Computed values

PBEsol with the coupling to phonons predicts that Ti₅ON₄ (R-3m) has a Sommerfeld constant γ of 23.58 mJ/(mol K²).

r²SCANh gives Ra₂AcSbO₆ (I4/m) a formation energy per atom of -2.77 eV atom⁻¹.

DFT (r2SCAN) predicts that Li2MgPt2Al3 (P-4m2) has a photon-energy span of the optically clear window above the lowest-lying plasmon mode of 0.00 eV, a hyperbolic window width ΔE of 0.00 eV, a C* value in CIELAB colour space of 70, a lightness L* of 88, an a* of -8 and a CIELAB b* of 69.

a constant relaxation time in r²SCAN with spin-orbit coupling predicts that RbK₂P (Fm-3m) (temperature: 600, doping: 21) has a thermopower at 600 K for hole doping of 10²¹ cm⁻³ within the constant scattering time approximation of 246 μV K⁻¹.

r²SCAN, of the electrons alone gives Na4CaSb2 (R-3m) a birefringence δ of 0.068 and an index of refraction (n) of 2.785.

DFT (r2SCAN) predicts that Tl2TiS3 (P21/m) has a calculated density of 6.38 g/cc, an energy above the lowest-energy combination of other phases of 21 meV atom⁻¹ and an atomisation energy per atom of 3.95 eV atom⁻¹.

PET-OMat-S+D3(BJ) (machine-learned potential) gives Mg3HgSe4 (P-43m) a polycrystalline shear modulus in the Voigt-Reuss-Hill approximation of 13.50 GPa, an E_VRH of 37.12 GPa, a stiffness matrix element C11 of 59.50 GPa, a stiffness matrix element C12 of 44.50 GPa, a stiffness matrix element C44 of 20.00 GPa and a Hill-averaged Poisson ratio of 0.375.

DFT (PBEsol) predicts that RuGe₂ (I4/mmm) has a volume per atom of 14.8 Å^3/atom.

Measurements on ScAl3 (L1_2, Pm-3m) at ambient pressure find a shear modulus of 68 GPa (298 K) and a Poisson's ratio of 0.22 (298 K). Measurements on ScAl3 (Pm-3m) at ambient pressure find a Young's modulus of 166 GPa (295 K). PET-OMAD-S (machine-learned potential) gives L12 scandium trialuminide (at 15 GPa) a polycrystalline shear modulus in the Voigt-Reuss-Hill approximation of 97.45 GPa, an E_VRH of 238.3 GPa, a stiffness matrix element C11 of 253.3 GPa, a stiffness matrix element C12 of 88.40 GPa, a stiffness matrix element C44 of 109.0 GPa and a Hill-averaged Poisson ratio of 0.223.

DFT (LDA) predicts that TaWMo2 (Fm-3m) has a density of states within about 0.2 eV of the Fermi energy of 0.462 states/eV per atom and a mean Fermi velocity ⟨vF⟩ of 7.286 10⁵ m/s.

hybrid DFT (HSE06) predicts that Cs₂GeF₆ (cesium hexafluorogermanate) (P-3m1) has a magnetic moment of 0.00 μB per atom.

DFT (PBEsol) gives FeCo₃Ni₃Ge (P4mm) a lattice constant a of 3.517 Å and a length of lattice vector c of 6.949 Å.

PW91 gives SrGaSiH (P3m1) an effective mass of electrons of 0.25 mₑ.

DFT (PBE) predicts that Fe₂Co₅Ga (I4/mmm) has a calculated density of 8.56 g/cc, an energy above the lowest-energy combination of other phases of 59 meV atom⁻¹, an atomisation energy per atom of 4.76 eV atom⁻¹ and a DOS(EF) of 0.85 per eV per atom.

hybrid DFT (HSE06) gives RbLiLu2Te4 (R-3m) a calculated smallest direct band-gap energy Eg,dir of 2.97 eV.

PBE+D4 predicts that a freestanding sheet of MgCl₂ (magnesium dichloride) (two layers, turned 180°, Cl over Cl) has a binding energy per unit area between the two layers of 0.104 J/m^2.

DFT (r2SCAN) gives Mg₂ZnBN₃ (P6₃/mmc) a calculated density of 3.27 g/cc and an atomisation energy per atom of 4.50 eV atom⁻¹.

HSEsol predicts that Fr2PdCl4 (I4/mmm) has a calculated energy band gap of 3.51 eV.

r²SCAN+rVV10 predicts that CaBiI (P2₁/m) has a calculated density of 6.41 g/cc, an atomisation energy per atom of 3.27 eV atom⁻¹ and a DOS(EF) of 0.082 per eV per atom.

PBEsol+U predicts that ZnSiN₂ (zinc silicon nitride) (P3m1) has a volume per atom of 10.2 Å^3/atom.

PBEsol+DMFT at 600 K with a fixed double counting gives Pd2CoGa (I4/mmm) (double counting: fixed, kelvin: 600) a magnetic-ion contribution to the states at the poorer edge of the DMFT gap (0 if there is no gap or a wide band sets it) of 0.0 % and an average long-lived magnetic moment of the Co atoms from DMFT of 1.8 μ_B.

DFT (PBEsol) predicts that RhCuAl2 (Fm-3m) (remark: doubtful) has an electron-phonon coupling constant λ of 0.538.

DFT (r2SCAN) predicts that Ti₂Ta₃N₆ (C2/m) has a calculated density of 10.18 g/cc, an atomisation energy per atom of 7.11 eV atom⁻¹ and a DOS(EF) of 0.27 per eV per atom.

PET-OMat-S (machine-learned potential) predicts that Li2CuPb (F-43m) has a volume per atom of 16.8 Å^3/atom.

r²SCAN+rVV10 gives CuBeF₄ (Pnma) a formation energy per atom of -2.65 eV atom⁻¹.

r²SCAN+rVV10 gives BaAgSeF (P4/nmm) a magnetic moment of 0.00 μB per atom.

r²SCAN+U gives alpha-strontium manganite (P6₃/mmc) a calculated density of 5.42 g/cc and an energy above the lowest-energy combination of other phases of -41 meV atom⁻¹.

DFT (r2SCAN) gives LuMn₂ (Cmcm) a largest atom-resolved magnetic moment of 3.58 μ_B, a net magnetization of 0.01 T and an absolute spin polarisation at the Fermi level of 29 %.

DFT (r2SCAN) gives CeNiGe₃ (Cmmm) (remark: the magnetic order is undecided) a magnetic moment of 0.00 μB per atom.

Experiment gives ZrW2 (Fd-3m) a band gap of 0 eV (a metal, no gap). DFT (r2SCAN) predicts that ZrW₂ (Fd-3m) has a calculated energy band gap of 0.00 eV.

DFT (r2SCAN) gives LiCaYIr₃ (R3m) a volume per atom of 17.6 Å^3/atom.

When AlP (F-43m) at ambient pressure is measured, the zone-centre TO phonon is 54.6 meV (300 K). DFT (PBEsol) predicts that zinc blende aluminium phosphide (at 0.5 GPa) (remark: without LO-TO splitting) has a highest phonon wavenumber at q = 0 (without LO–TO splitting) of 438 cm-1.